First-principles data

TlBiCdCl6 [P-31c]; r2SCAN+rVV10; E_above_hull 31 meV atom⁻¹; cohesive energy Ec 2.85 eV/atom; density 4.40 g/cm^3; energy of formation including the spin-orbit interaction -1.215 eV/atom
amorphous Si28Ge6Se47Te19; r2SCAN (remark: a learned potential made the glass); εs 7.346
Y4RhGa3 [Pmm2]; r2SCAN; Bader volume averaged over Y sites 17.6 Å3; Bader volume averaged over Rh sites 30.4 Å3; Bader volume averaged over Ga sites 28.3 Å3
CrTiVSe4 [Cm]; r2SCAN; density 5.56 g/cm^3; energy above the convex hull of competing phases 26 meV atom⁻¹; cohesive energy Ec 4.36 eV/atom
α-quartz SiO2 [P3221], Hf on Si's site next to Mg on Si's site; r2SCAN; pair binding energy (energy released on pairing) for Hf_Si⁰ + Mg_Si⁻ → (Hf_Si–Mg_Si)⁻ 0.33 eV; pair binding energy (energy released on pairing) for Hf_Si⁰ + Mg_Si²⁻ → (Hf_Si–Mg_Si)²⁻ -0.03 eV
RuNbO4 [I41md]; r2SCAN; EFG tensor eigenvalue Vzz for Ru 7.54 ×10²¹ V/m²; EFG asymmetry parameter η at the Ru site 0.06; magnitude of e²qQ/h at the Ru site 83.9 MHz; highest Ru NQR frequency 25.1 MHz; EFG tensor eigenvalue Vzz for Nb -7.57 ×10²¹ V/m²; EFG asymmetry parameter η at the Nb site 0.30
cubic InAs(110)/chalcopyrite ZnSnSb2(110); r2SCAN+rVV10; interface separation work (W_sep) 1.31 J m⁻²; closest atomic contact across the interface 2.43 angstrom; interfacial dipole step Δ_dip 0.01 eV
Ag4S4Sb [Cmcm]; r2SCAN; orbital-resolved DOS at EF for Ag 4d (eV⁻¹ per Ag atom) 0.045; orbital-resolved DOS at EF for Sb 5s (eV⁻¹ per Sb atom) 0.22; orbital-resolved DOS at EF for Sb 5p (eV⁻¹ per Sb atom) 0.092; orbital-resolved DOS at EF for S 3p (eV⁻¹ per S atom) 0.22
alpha-AgAlO2, arsenic-on-oxygen substitution, 1 in every 14 substituted; HSE06 (remark: doubtful); calculated largest energy gap near the Fermi level 0.613 eV [experiment: undoped AgAlO2 (3-layer polytype, R-3m): band gap = 3.2 eV (powder, diffuse reflectance)]
K2PbS4Zr [P2/m]; r2SCAN+rVV10; avg. Bader charge (K) 0.80 e; avg. Bader charge (Pb) 1.06 e; avg. Bader charge (Zr) 2.20 e; avg. Bader charge (S) -1.22 e
Cd3F6GeSe2 [C2/m]; r2SCAN; energy spacing of the two uppermost valence bands 0.01 eV
alpha-SSn; optB86b-vdW; density 5.13 g/cm^3; energy above the convex hull of competing phases -121 meV atom⁻¹ [experiment: density = 5.08 g/cm³ (orthorhombic)]
Co4Ge5Ta [P4/mmm]; PBEsol (remark: without LO-TO splitting); ω_max(Γ) 241 1/cm
TlMn3S6 [P-3m1]; r2SCAN+rVV10; Bader volume averaged over Tl sites 26.8 Å3; Bader volume averaged over Mn sites 9.1 Å3; Bader volume averaged over S sites 22.7 Å3
HNaS [I4/m], (001) in-plane biaxial strain of -1.2%; SevenNet-0 (machine-learned potential); strain-induced change in total energy 0.829 meV atom⁻¹; average in-plane normal stress (+ tensile, − compressive) -0.617 GPa
Al4Ca2Ga3Ni [P-4m2]; PBEsol (remark: without LO-TO splitting); ω_max(Γ) 344 1/cm
PtSe2Br2 [C2/m], sheet, 2 layers; r2SCAN+D3(BJ); cleavage energy Ecl 0.33 J m⁻²
Pb4SSe2Te [Imma], Imma ordering, 62% unlike pairs; LDA (remark: doubtful: the gap is so narrow that the bands may be crossed or inverted); calculated band gap 0.06 eV
Cs3Ho2Se6Tm [C2/m]; r2SCAN+rVV10; Tm–Se nearest-neighbor distance 2.84 angstrom; Ho–Se nearest-neighbor distance 2.86 angstrom; Cs–Se nearest-neighbor distance 3.55 angstrom
SiO2/Rh3W interface; r2SCAN with HSE06 band edges (remark: a learned potential made the glass; doubtful); Schottky barrier height for holes 4.876 eV
Hf3Pt4Si4 [C2/m]; HSE06; near-Fermi-level density of states (DOS, window half-width ≈ 0.4 eV) 0.207 states/eV per atom
Cd5TeS4 [I-4m2]; Boltzmann equation in r2SCAN+rVV10; ratio of coherence conductivity κc to total lattice thermal conductivity κL at 300 K (BTE with the r2SCAN functional) 3.10 %; r2SCAN+rVV10 anisotropy ratio (max/min) of the lattice thermal conductivity at 300 K 1.62; lowest directional κL at 300 K (r2SCAN+vdW) 2.46 W/(m K); r2SCAN+vdW average phonon linewidth-to-frequency ratio at 300 K 1.5 %; r2SCAN BTE lattice thermal conductivity at 300 K, averaged over x, y and z 3.48 W/(m K)
GeNi3Te2, sheet, bilayer, parallel stacking, Te over Ge; r2SCAN+D3(BJ); near-Fermi-level density of states (DOS, window half-width ≈ 0.2 eV) 0.530 states/eV per atom; interlayer binding energy Eb of the two sheets 0.544 J m⁻²
InPd2Yb2 [P4/mbm]; r2SCAN; free-carrier plasma energy without interband screening 3.10 eV; lowest plasmon frequency 11.84 eV; plasmonic figure of merit −ε′/ε″ at 633 nm 0.61; solar absorptivity of the opaque material 33 %; VLT (10 nm film) 33 %; spectral width of the hyperbolic regime 0.00 eV